Calculated properties

orthorhombic Rb2PtC4N4 (Imma), P dopant on a N site (PN), 8g, (x, y, z) = (0.25, 0.53, 0.25), μi fixed by the compound's decomposition phases
functional: r²SCAN with HSE06 band edges
formation energy (EF = Eg/2): 3.98 eV

B2 MgY (Pm-3m)
functional: RPBE
formation enthalpy: -0.11 eV/atom
experiment: formation enthalpy -25.3 kJ/mol, or -0.131 eV per atom (by calorimetry)